Laboratory data

## Rb2HgC4N4 (R-3c, hexagonal axes, 132 atoms per cell, diffraction)
Measured results
cell volume: 3280 Å³

## Fe2MnSi (L2_1 full Heusler, Fm-3m, Z = 4, 300 K, powder XRD)
Measured results
cell volume: 182 Å³

## TbSb (cubic, Fm-3m, Z = 4)
Measured results
cell volume: 235 Å³

## SrCr2As2 (I4/mmm, 10 atoms per cell)
Measured results
cell volume: 200 Å³

## C8H15Si (P-1, Z = 2, 178 K, diffraction)
Measured results
cell volume: 469 Å³

## CuH4C3BrN3 (P-1, Z = 2, 203 K, diffraction)
Measured results
cell volume: 293 Å³

## Cs2PdI2Br4 (I4/mmm, Z = 2, diffraction)
Measured results
cell volume: 655 Å³

## H7C2SN5 (Pbca, 120 atoms per cell, 293 K, diffraction)
Measured results
cell volume: 1160 Å³

## AsPbClO2 (P212121, Z = 8, diffraction)
Measured results
cell volume: 782 Å³

## BaMoO4 (tetragonal, I41/a, 24 atoms per cell, solid-state reaction at 900 C for 15 h, powder XRD)
Measured results
cell volume: 400 Å³

## MnGa2O4 (partly inverse spinel, Fd-3m, 56 atoms per cell, inversion parameter 0.10)
Measured results
cell volume: 600 Å³

## K2SeS2O6 (P21/c, 44 atoms per cell, diffraction)
Measured results
cell volume: 810 Å³

## ErPtGe (Pnma, 12 atoms per cell, single crystal, single-crystal diffraction)
Measured results
cell volume: 225 Å³

## NiCo2S4 (Fd-3m, 56 atoms per cell, powder)
Measured results
cell volume: 826 Å³

## Mg10Si3O14F4 (Pnnm, Z = 2, diffraction)
Measured results
cell volume: 610 Å³

## SrIrIn2 (Cmcm, Z = 4, powder, X-ray diffraction)
Measured results
cell volume: 383 Å³

## Na2Ca3Ta2O9 (R32, hexagonal axes, Z = 3, 293 K, diffraction)
Measured results
cell volume: 661 Å³

## BaNpO3 (Pm-3m, Z = 1)
Measured results
cell volume: 84 Å³

## USb2 (anti-Cu2Sb type, P4/nmm, Z = 2, single crystal)
Measured results
cell volume: 160 Å³

## H4C5S3O (P21/c, Z = 4, 294 K, diffraction)
Measured results
cell volume: 669 Å³

## CdH9C4N3O6 (R-3c, hexagonal axes, 138 atoms per cell, 300 K, diffraction)
Measured results
cell volume: 1440 Å³

## SiO2 (β-cristobalite, Fd-3m, Z = 8, cubic high-temperature form)
Measured results
cell volume: 364 Å³

## NiTe2 (P-3m1, Z = 1, diffraction)
Measured results
cell volume: 69 Å³

## UInAu2 (Fm-3m, 16 atoms per cell, diffraction)
Measured results
cell volume: 338 Å³

## Cu2MnIn (L21, Fm-3m, 16 atoms per cell, 298 K)
Measured results
cell volume: 239 Å³

## Ni(AsO2)2 (P42/mbc, Z = 4, single crystal, 293 K, single-crystal X-ray diffraction)
Measured results
cell volume: 380 Å³

## LiHg3 (hexagonal, P63/mmc, 8 atoms per cell)
Measured results
cell volume: 162 Å³

## C10H7FN2O2 (P21, 44 atoms per cell, 293 K, diffraction)
Measured results
cell volume: 451 Å³

## C13H10BrN5O8 (P1, Z = 1, 173 K, diffraction)
Measured results
cell volume: 412 Å³

## La3Pt4 (rhombohedral Pu3Pd4-type, R-3, hexagonal axes, 42 atoms per cell, hexagonal setting, powder XRD)
Measured results
cell volume: 962 Å³

## CoO (B1, Fm-3m, 8 atoms per cell)
Measured results
cell volume: 77 Å³

## Sb2Te3 (R-3m, hexagonal axes, Z = 3, powder, 300 K, XRD Rietveld refinement)
Measured results
cell volume: 481 Å³